Calculated properties

Cs5BiMo4O16 (cesium bismuth molybdenum oxide) in C2/c by r²SCAN -> pressure coefficient of the band gap dE_g/dP -21.1 meV/GPa, calculated dE_g/d ln V 0.57 eV, calculated dE_g^dir/d ln V 0.57 eV, inverse volume compressibility 27.1 GPa
Zr-Ti-Pd-Sn compound ZrTiPd2Sn2 in Pm by r²SCAN -> pressure coefficient of the band gap dE_g/dP 5.5 meV/GPa, calculated dE_g/d ln V -0.72 eV, calculated dE_g^dir/d ln V -0.67 eV, inverse volume compressibility 130 GPa
Sr2VMoO6 (strontium vanadium molybdenum oxide) in Cmme by r2SCAN+U -> pressure coefficient of the band gap dE_g/dP -10.1 meV/GPa, calculated dE_g/d ln V 1.83 eV, fractional change in magnetic moment per fractional change in volume 0.57, inverse volume compressibility 180 GPa
Zn2Si2AsP3 in C2 by r²SCAN -> pressure coefficient of the band gap dE_g/dP -25.1 meV/GPa, calculated dE_g/d ln V 2.24 eV, calculated dE_g^dir/d ln V 2.24 eV, inverse volume compressibility 89.3 GPa
YFe2O4 (yttrium iron oxide) in P-1 by r2SCAN+U -> pressure coefficient of the band gap dE_g/dP -6.5 meV/GPa, calculated dE_g/d ln V 1.03 eV, calculated dE_g^dir/d ln V 1.03 eV, fractional change in magnetic moment per fractional change in volume 0.09, inverse volume compressibility 157 GPa
BaFe(SeO4)2 in P-1 by r2SCAN+U -> pressure coefficient of the band gap dE_g/dP -2.4 meV/GPa, calculated dE_g/d ln V 0.12 eV, calculated dE_g^dir/d ln V 0.42 eV, fractional change in magnetic moment per fractional change in volume 0.00, inverse volume compressibility 50.8 GPa
MnWO3F2 in Cmcm by r2SCAN+U -> pressure coefficient of the band gap dE_g/dP -54.0 meV/GPa, calculated dE_g/d ln V 4.81 eV, calculated dE_g^dir/d ln V 4.81 eV, fractional change in magnetic moment per fractional change in volume 0.05, inverse volume compressibility 89.1 GPa
MgZn3Te4 (magnesium zinc telluride) in I-42m by r2SCAN+rVV10 -> pressure coefficient of the band gap dE_g/dP 87.0 meV/GPa, calculated dE_g/d ln V -4.20 eV, calculated dE_g^dir/d ln V -4.20 eV, inverse volume compressibility 48.3 GPa
tetragonal zinc difluoride by r²SCAN -> pressure coefficient of the band gap dE_g/dP 5.0 meV/GPa, calculated dE_g/d ln V -0.57 eV, calculated dE_g^dir/d ln V -0.57 eV, inverse volume compressibility 116 GPa [experimental value: bulk modulus 105.2 GPa (adiabatic)]
CsSc(SeO3)2 in Pnma by r²SCAN -> pressure coefficient of the band gap dE_g/dP -9.2 meV/GPa, calculated dE_g/d ln V 0.23 eV, calculated dE_g^dir/d ln V 0.03 eV, inverse volume compressibility 25.2 GPa
Cs4MnAs2S8 in P-1 by r2SCAN+rVV10 -> pressure coefficient of the band gap dE_g/dP -16.6 meV/GPa, calculated dE_g/d ln V 0.29 eV, calculated dE_g^dir/d ln V 0.27 eV, fractional change in magnetic moment per fractional change in volume 0.02, inverse volume compressibility 17.4 GPa
NiPtF6 in R-3 by r2SCAN+U -> pressure coefficient of the band gap dE_g/dP 31.7 meV/GPa, calculated dE_g/d ln V -1.48 eV, calculated dE_g^dir/d ln V -1.52 eV, fractional change in magnetic moment per fractional change in volume -0.02, inverse volume compressibility 46.7 GPa
La6IrO12 (lanthanum iridium oxide) in R-3 by r²SCAN -> pressure coefficient of the band gap dE_g/dP -1.6 meV/GPa, calculated dE_g/d ln V 0.20 eV, calculated dE_g^dir/d ln V 0.21 eV, fractional change in magnetic moment per fractional change in volume 0.08, inverse volume compressibility 130 GPa
Ba2ZrTiO6 (barium zirconium titanium oxide) in Fm-3m by r²SCAN -> pressure coefficient of the band gap dE_g/dP 17.7 meV/GPa, calculated dE_g/d ln V -3.04 eV, calculated dE_g^dir/d ln V -3.04 eV, inverse volume compressibility 172 GPa
Mn2TiS4 (manganese titanium sulfide) in C2/m by r²SCAN -> pressure coefficient of the band gap dE_g/dP -29.9 meV/GPa, calculated dE_g/d ln V 2.08 eV, calculated dE_g^dir/d ln V 0.43 eV, fractional change in magnetic moment per fractional change in volume 0.30, inverse volume compressibility 69.5 GPa
CuMnGaO4 (copper manganese gallium oxide) in P4_122 by r2SCAN+U -> pressure coefficient of the band gap dE_g/dP 8.1 meV/GPa, calculated dE_g/d ln V -1.45 eV, calculated dE_g^dir/d ln V -1.39 eV, fractional change in magnetic moment per fractional change in volume 0.91, inverse volume compressibility 178 GPa
MnGa2F6 in C2/c by r2SCAN+U -> pressure coefficient of the band gap dE_g/dP -56.7 meV/GPa, calculated dE_g/d ln V 1.53 eV, calculated dE_g^dir/d ln V 1.55 eV, fractional change in magnetic moment per fractional change in volume 0.00, inverse volume compressibility 27.0 GPa
Bi4Ru2O11 (bismuth ruthenium oxide) in P-1 by r²SCAN -> pressure coefficient of the band gap dE_g/dP -13.0 meV/GPa, calculated dE_g/d ln V 1.32 eV, calculated dE_g^dir/d ln V 1.59 eV, fractional change in magnetic moment per fractional change in volume 0.23, inverse volume compressibility 101 GPa
MoP2O8 in P2_12_12 by r2SCAN+rVV10 -> pressure coefficient of the band gap dE_g/dP 9.2 meV/GPa, calculated dE_g/d ln V -0.43 eV, calculated dE_g^dir/d ln V -1.00 eV, inverse volume compressibility 46.9 GPa
calcium diselenite in C2/c by r²SCAN -> pressure coefficient of the band gap dE_g/dP -26.6 meV/GPa, calculated dE_g/d ln V 0.68 eV, calculated dE_g^dir/d ln V 1.67 eV, inverse volume compressibility 25.4 GPa
CaLaAgFeO6 in P1 by r2SCAN+U -> pressure coefficient of the band gap dE_g/dP -38.8 meV/GPa, calculated dE_g/d ln V 4.48 eV, calculated dE_g^dir/d ln V 4.40 eV, fractional change in magnetic moment per fractional change in volume 0.04, inverse volume compressibility 115 GPa
BiRhTeO6 in P-31c by r²SCAN -> pressure coefficient of the band gap dE_g/dP 11.9 meV/GPa, calculated dE_g/d ln V -1.75 eV, calculated dE_g^dir/d ln V -2.76 eV, inverse volume compressibility 147 GPa
NiRuS4 (nickel ruthenium sulfide) in P2_1/c by r²SCAN -> pressure coefficient of the band gap dE_g/dP -19.3 meV/GPa, calculated dE_g/d ln V 2.51 eV, calculated dE_g^dir/d ln V 2.08 eV, fractional change in magnetic moment per fractional change in volume 0.49, inverse volume compressibility 130 GPa
Al2Si2O5(OH)4 in Cc by r2SCAN+rVV10 -> pressure coefficient of the band gap dE_g/dP 50.5 meV/GPa, calculated dE_g/d ln V -2.71 eV, calculated dE_g^dir/d ln V -2.05 eV, inverse volume compressibility 53.6 GPa [experimental value: Al2Si2O5(OH)4 (P1): bulk modulus 66.39 GPa (powder, synchrotron X-ray diffraction in a diamond anvil cell to 3 GPa)]